When hexagonal CsTmS2 [P63/mmc] is calculated with r2SCAN+rVV10 and r2SCAN, the electron–LO-phonon coupling constant α_e is 1.76, the polaron binding energy for electrons is 60 meV and the electron polaron effective mass is 0.67 m0.
We ran PBEsol on CoPd5ZnS2 [I-4m2] and found that its heat of formation is -0.34 eV per atom.
When NaAlSi2O6 jadeite is calculated with r2SCAN, the electron band mass is 0.45 m0.
We ran r2SCAN on orthorhombic YNiIn [Pnma] and found that its principal component of the electric field gradient at the indium site is 8.98 ×10²¹ V/m², its electric field gradient asymmetry η at the indium nucleus is 0.79, its magnitude of C_Q(In) is 168 MHz and its frequency of the uppermost In NQR line is 26.5 MHz.
When cubic RaSnO3 [Pm-3m] is calculated with PBEsol, the lowest zone-center optical phonon frequency (negative if imaginary) is 123.2 cm-1 and the refractive index difference n_e − n_o is 0.000.
We ran r2SCAN on beta-Cu2V2O7 [C2/c] and found that its cell volume per atom is 13.3 Å³ per atom. Experiment gives it a volume of 13.30 Å³/atom (diffraction).
We ran r2SCAN on tetragonal BeAu2Br4 [I-42m] and found that its ρ is 6.014 g/cm³, its average nearest-neighbour interatomic distance is 2.333 Å, its lattice parameter a is 6.123 Å, its c is 10.64 Å and its average nearest-neighbor distance at the 4-coordinate Au site is 2.671 Å.
We ran r2SCAN+rVV10 with HSE06 band edges on the LaLuO3(001)/BaSnO3(110) heterojunction, lattice match 2 and found that its band offset VBM(film) − VBM(substrate) is 0.687 eV and its band offset CBM(film) − CBM(substrate) is 4.66 eV.
We ran r2SCAN on a learned potential's paths on O vacancy (Va_O) diffusion in eta-Ti4Ni2O (path: the easiest) and found that its barrier height for migration is 3.12 eV.
We ran GW (G₀W₀@r2SCAN) on AgMg2AlTe4 [I-42m] and found that its calculated energy band gap is 3.18 eV.
We ran r2SCAN on Sr2Ir4GaSi3 [P-4m2] and found that its shear modulus is 61.9 GPa, its Young's modulus E is 163 GPa, its Poisson's ratio ν is 0.32, its ρ is 10.2 g/cm³, its incompressibility K is 148 GPa and its universal anisotropy index (5G_V/G_R + K_V/K_R − 6) is 0.12.
We ran HSE06 on Y vacancy in YSc3O6 [P21/m] and found that its (+/-) defect level above the top of the valence band is 0.77 eV, its (+/-) defect level below the bottom of the conduction band is 3.49 eV, its (-/2-) defect level above the top of the valence band is 0.95 eV, its (-/2-) defect level below the bottom of the conduction band is 3.32 eV, its (2-/3-) defect level above the top of the valence band is 1.30 eV and its (2-/3-) defect level below the bottom of the conduction band is 2.97 eV.